compound	space group	system	measured	theory	calculated smallest direct gap [eV]
PbCs2F2Br4	No. 12	-	-	LDA	1.231
CdGa2O4 (cadmium gallate)	No. 111	+1.2% (001) biaxial strain	unstrained CdGa2O4 (Fd-3m): band gap 3.5 eV (powder, diffuse reflectance)	PBEsol+D3	1.335